Simulation summary

Within r2SCAN, Cu3Mo2O8(OH)2 [P-1] is found to have a calculated band gap of 1.28 eV.

Sr3BiN [P6_3/mmc] was studied in r2SCAN+rVV10, where its gap slope with pressure equals 87.2 meV/GPa, its calculated gap slope with log volume equals -2.99 eV, its calculated least direct gap slope with log volume equals -2.99 eV and its hydrostatic bulk modulus equals 34.4 GPa.

KBiS2 [P-3m1] was studied in PET-MAD-S 1.6+D3(BJ) (machine-learned potential), where its volume equals 27.0 Å³ per atom. Experimentally, KBiS2 (R-3m) has a volume of 27.18 Å³/atom (293 K, diffraction).

N-type conduction in MgZnO2 [Pna2_1] was studied in HSE06 + spin-orbit coupling, where its Seebeck coefficient at 900 K (doping 1e+18 per cm³) equals -493 μV/K, its Seebeck coefficient at 900 K (doping 1e+19 per cm³) equals -298 μV/K and its Seebeck coefficient at 900 K (doping 1e+20 per cm³) equals -125 μV/K.

VNiAs [Pnma] was studied in r2SCAN, where its log moment slope with log volume equals 1.72 and its hydrostatic bulk modulus equals 152 GPa.

Within mBEEF, RuFe2ZnC [P4/mmm] (uniaxially strained by +3.6% along [001]) is found to have a volume of 11.7 Å³ per atom.

The Sn_{In} defect in In7GaO12 [C2/c] (4e position (0, 0.71, 0.25), grown under conditions most conducive to this defect) was studied in r2SCAN with HSE06 band edges (remark: Its formation energy is below zero at every Fermi level, so either the crystal takes up this defect in bulk, or a competing phase that would limit it isn't listed), where its formation energy with Fermi level in mid gap equals -1.66 eV.

Within r2SCAN+DMFT at 600 K with a fixed double counting, MnFe3Si4 [R3] (double counting: fixed, bands: r2scan, kelvin: 600) is found to have a magnetic ions' share of the states at the poorer edge of the gap by DMFT, taken as 0 if there is no gap or a wide band sets it of 0.00 %.

Within r2SCAN, Rb2AgYF6 [P2_1/c] is found to have an energy above hull of 39 meV/atom, a cohesive energy of 4.57 eV/atom and a density of 4.32 g/cm³.

TaNiTe2 [Pmna] was studied in r2SCAN+rVV10, where its plasma frequency equals 1.98 eV, its rms Fermi velocity equals 2.90 ×10⁵ m/s, its resistivity times mean free path equals 38.9 ×10⁻¹⁶ Ω m², its lowest plasma frequency equals 1.13 eV, its highest plasma frequency equals 2.96 eV and its resistivity times mean free path along best axis equals 18.6 ×10⁻¹⁶ Ω m².

Within r2SCAN+rVV10 with HSE06 band edges, the Cd_{S} defect in CdS [P6_3mc] (2b site at fractional coordinates 1/3, 2/3, 0.29, optimal growth conditions for forming this defect) (remark: further charges may be stable) is found to have a formation energy with Fermi level in mid gap of 1.33 eV.

Within r2SCAN+rVV10, Y4PTe3 [I4/mmm] is found to have an interband ε2 (3 eV) of 4.1 and an interband ε2 (5 eV) of 8.8.

Within r2SCAN, Ba3Rh2Zn [P21/c] is found to have a mean Bader basin volume (Ba) of 31.6 Å³, a mean Bader basin volume (Rh) of 32.4 Å³ and a mean Bader basin volume (Zn) of 28.2 Å³.

Within r2SCAN, Sn5(PO4)6 [R-3] is found to have an elastic constant (C15) of 0.9 GPa.

Ge2SbTe4 [C2/m] was studied in r2SCAN+rVV10 (remark: metallic, and in good metals electrons carry most of the heat), where its bulk over shear modulus equals 2.35, its longitudinal sound speed equals 3.20 km/s, its transverse sound speed equals 1.67 km/s, its mean sound speed equals 1.87 km/s, its Debye temperature equals 179 K and its minimum lattice thermal conductivity equals 0.38 W/(m K).

C18H30CdN4O6S2 [P-1] was studied in r2SCAN+rVV10, where its shear modulus equals 7.1 GPa, its Young's modulus equals 18.7 GPa, its Poisson ratio equals 0.31, its density equals 1.77 g/cm³, its hydrostatic bulk modulus equals 14.2 GPa and its universal anisotropy index equals 2.4.

Within r2SCAN, Ho3Ag4Sn4 [Immm] (remark: has imaginary modes; without LO-TO splitting) is found to have a highest zone-center phonon frequency of 188 cm⁻¹.

MgLu2SnO6 [R-3] was studied in OFR2, where its volume equals 12.4 Å³ per atom.

Within r2SCAN, RhPd7Cu4 [P-1] is found to have a field gradient Vzz (Rh) of 3.59 ×10²¹ V/m² and a field gradient's asymmetry (Rh) of 0.92.

Within r2SCAN, Ni5S4 [I-42m] is found to have a bulk modulus of 118 GPa.

Na2ThAs2 [P-3m1] was studied in r2SCAN+rVV10, where its formation energy equals -1.03 eV per atom.

BaLa2ZnS5 [I4/mcm] was studied in r2SCAN + spin-orbit coupling, where its undoped Seebeck coefficient (900 K) equals -259 μV/K.

AuTeSe [P2/c] was studied in HSE06, where its density of states within about 0.4 eV of the Fermi level equals 0.183 states/eV per atom.

Within r2SCAN, NiIr3 [Cmmm] is found to have a sizes of spin moments (with spin-orbit coupling, Ni) of 1.02 μB and a net spin moment (with spin-orbit coupling) of 2.04 μB per formula unit.